At the AM05 level, Sr2CoAl (R3m) (remark: doubtful: it includes the strain energy of another functional's geometry) shows a formation enthalpy of 0.05 eV atom⁻¹.

At the r2SCAN and PBEsol+U level, wurtz-kesterite Li2CoSnS4 (remark: signs depend on the cell's orientation) shows a piezoelectric constant e31 of 0.05 C/m2, a piezoelectric constant e32 of -0.06 C/m2, a piezoelectric constant e33 of -0.01 C/m2 and a piezoelectric constant e35 of 0.08 C/m2.

According to DFT-r2SCAN, Co2Rh5Pt2 (C2/m) has a number of electrons in occupied 3d states per Co atom of 7.6, an occupied Co 3d band centre relative to E_F of -2.88 eV, a number of electrons in occupied 4d states per Rh atom of 8.2, an occupied Rh 4d band centre relative to E_F of -2.89 eV, a number of electrons in occupied 5d states per Pt atom of 8.9 and an occupied Pt 5d band centre relative to E_F of -3.80 eV.

At the DFT-r2SCAN level, Ca3Mg4Sn4 (Immm) shows a second-order elastic constant C11 of 86.2 GPa, a second-order elastic constant C12 of 35.9 GPa, a second-order elastic constant C13 of 16.4 GPa, a second-order elastic constant C22 of 69.2 GPa, a second-order elastic constant C23 of 22.4 GPa and a second-order elastic constant C33 of 99.5 GPa.

At the r2SCAN+rVV10 level, RbZnP (P-6m2) shows a DOS effective mass m_d* of the conduction band of 0.20 m0, a N_c at 300 K of 2.3e+18 cm⁻³, an energy distance from the lowest conduction band to the next of 1.25 eV, an effective hole mass of 0.47 m0, a m_dh* of 1.5 m0 and a N_V (300 K) of 4.5e+19 cm⁻³.

At the PET-OMAD-S (machine-learned potential) level, Au3Pd2 (I4/mmm) shows a formation enthalpy of -0.08 eV atom⁻¹.

At the DFT-r2SCAN level, Nb6C (C2/m) shows a mass density of 8.25 g/cm3, an E_hull (compound itself excluded from the hull) of 31 meV/atom, an energy of cohesion of 6.82 eV atom⁻¹ and a N(E_F) of 0.98 per eV per atom.

According to DFT-r2SCAN, La2NiIn (P4/mmm) has a number of electrons in occupied 5s states per In atom of 1.2, an occupied In 5s band centre relative to E_F of -5.31 eV, a number of electrons in occupied 5p states per In atom of 2.0 and an occupied In 5p band centre relative to E_F of -1.57 eV.

At the r2SCAN with spin–orbit coupling level, p-type transport in YZnPO (R-3m) shows a maximum PF/τ at 300 K of 10 ×10¹⁰ W/(m K² s), a maximum PF/τ at 600 K of 22 ×10¹⁰ W/(m K² s) and a maximum PF/τ at 900 K of 32 ×10¹⁰ W/(m K² s).

According to DFT-r2SCAN, Ba3Ge5 (Cmcm) has a dimensionless electron–phonon coupling (EPC) strength λ of 0.49, a relative contribution of the three lowest phonon branches to λ of 6 %, a superconducting transition temperature of 0.83 K, a T_c (anisotropic) of 0.88 K, a McMillan T_c of 0.93 K and a Tc (Allen-Dynes) of 0.95 K.

According to DFT-PBEsol, Zn4SnSiO8 (P3m1) has a volume of 11.4 Å3/atom.

At the r2SCAN0 level, Sc3CrO6 (R-3) shows a spin contribution to the Cr magnetic moment of 2.48 μ_B.

At the DFT-HSE06 level, BiAlTe3 (P2_1/m) shows a theoretical direct gap E_g^dir of 0.65 eV, a theoretical fundamental gap including spin–orbit effects of 0.23 eV and a theoretical minimum vertical band gap in the presence of SOC of 0.26 eV.

According to DFT-r2SCAN, BaAgGa3 (I4mm) has an Ag–Ga nearest-neighbor distance of 2.68 angstrom, a d_NN(Ga–Ga) of 2.70 angstrom and a Ba–Ga nearest-neighbor distance of 3.45 angstrom.

At the MACE-MPA-0 (machine-learned potential) level, Ag4RhCu (I422) shows a lowest ω_opt(Γ) (< 0 if imaginary) of 46.84 1/cm.

At the DFT-r2SCAN level, LaSeF (P-6m2) (at 300 K) shows an upper cut-off frequency enclosing 50% of the integrated spectral thermal conductivity κ(ω) for 100 nm grains of 86 1/cm and an upper cut-off frequency enclosing 90% of the integrated spectral thermal conductivity κ(ω) for 100 nm grains of 133 1/cm.

According to DFT-r2SCAN, the 119Sn Mössbauer spectrum of Sc2Ru5SnB2 (P4/mbm) has a δ(Sn) relative to CaSnO3 or SnO2 of 1.34 mm/s, a quadrupole splitting (QS) at the Sn site of -0.93 mm/s, a tin electric field gradient (V_zz) of 11.2 ×10²¹ V/m² and a quadrupole asymmetry parameter for tin of 0.00.

At the DFT-HSE06 level, Rb2CuCl4 (rubidium tetrachlorocuprate) (P4/mmm) shows a theoretical band gap E_g of 2.97 eV.

At the a dielectric-dependent hybrid with spin–orbit coupling level, the β-(AlxGa1−x)2O3 (x = 0.625)/β-(AlxGa1−x)2O3 (x = 0.125) interface on a (−201) β-Al1.25Ga0.75O3 substrate shows a conduction band offset (β-Al0.25Ga1.75O3 relative to β-Al1.25Ga0.75O3) of -0.915 eV, a theoretical E_g(β-Al1.25Ga0.75O3) of 6.70 eV and a theoretical E_g(β-Al0.25Ga1.75O3) of 5.50 eV.

At the DFT-r2SCAN level, NbMnB4 (Pbam) shows a number of electrons in occupied 4d states per Nb atom of 4.0, an occupied Nb 4d band centre relative to E_F of -4.24 eV, a number of electrons in occupied 3d states per Mn atom of 5.8, an occupied Mn 3d band centre relative to E_F of -2.93 eV, a number of electrons in occupied 2p states per B atom of 2.6 and an occupied B 2p band centre relative to E_F of -6.02 eV.

At the DFT-r2SCAN level, HfSnSi2CGe3 (Cm) shows a lowest ω_opt(Γ) (< 0 if imaginary) of 48.65 1/cm.

At the DFT-r2SCAN level, BaNb2O4 (Pbcm) shows a B/G ratio of 2.33, a longitudinal sound velocity of 6.13 km s⁻¹, a transverse speed of sound of 3.20 km s⁻¹, an average sound velocity of 3.58 km s⁻¹, a Debye temperature T_D of 439 K and a minimum lattice thermal conductivity of 1.2 W/m·K.

According to DFT-r2SCAN, MgCu2GeSe4 (I-42m) (+3% uniaxial strain along [001], other dimensions held) has an elastic strain energy of 4.982 meV/atom and a uniaxial tensile stress (negative in compression) of 2.309 GPa.

According to DFT-r2SCAN, BaCa2Al2Ge2 (Immm) has a density of states at the Fermi energy of 0.28 per eV per atom.

According to vdW-DF-cx, AlB2-type chromium diboride (+1.5% biaxial strain in the (0001) plane) has an average DOS within approximately ±0.2 eV of the Fermi level of 0.841 states/eV per atom, a Fermi-surface average of v_F of 2.800 10⁵ m/s, a near-E_F spin polarization of 46.76 % and a maximum local spin moment of 0.363 μ_B. Experiment gives CrB2 (P6/mmm) an ordered moment of 0.5 μB (for Cr, in a cycloidal order, by neutron scattering, on a very thin sample).

According to DFT-HSE06, C on Ge's site next to N on Ge's site in diamond-cubic Ge (Fd-3m) (remark: shallow levels aren't counted) has a most positive stable charge state of 0 e and a most negative thermodynamically stable charge state of -3 e.

According to Boltzmann equation in the hybrid HSE06, calcite-type vanadium borate (temperature: 300) (remark: without scattering by spins) has a directionally averaged HSE06 κ_L at 300 K of 33.8 W/m·K, a lattice thermal conductivity along the least conductive direction at 300 K (BTE, HSE06) of 32.16 W/m·K and a lattice thermal conductivity anisotropy ratio κ_max/κ_min at 300 K (BTE, HSE06) of 1.07.

At the DFT-r2SCAN level, KCrP2O5S2 (C2) shows a DOS effective mass m_d* of the conduction band of 2.6 m0, a N_c at 300 K of 1e+20 cm⁻³, a spacing of the two lowest conduction bands in the spin channel of the CBM of 0.61 eV, an absolute energy difference between the majority- and minority-spin conduction band edges of 0.97 eV, an effective hole mass of 4.6 m0 and a m_dh* of 5.7 m0.

At the DFT-r2SCAN level, Mn2CoB2 (Cmmm) shows a bulk modulus B of 220 GPa.

At the DFT-r2SCAN level, Zr2Pd2Ag2InAl (P-4m2) shows an average imaginary part of the interband relative permittivity (800–2500 nm) of 27.

At the B3LYP level, infinite-layer LaNiO2 (remark: in its own antiferromagnetic order) shows a total magnetic moment per atom of 0.00 μB per atom.

According to DFT-HSE06, vanadium replacing Mg in MgScGaO4 (Imma) has an E(+3/+2) - E_VBM of 0.29 eV, an E_CBM - E(+3/+2) of 4.49 eV, an E(+2/+1) - E_VBM of 1.77 eV, an E_CBM - E(+2/+1) of 3.01 eV, an E(+1/0) - E_VBM of 3.64 eV and an E_CBM - E(+1/0) of 1.14 eV.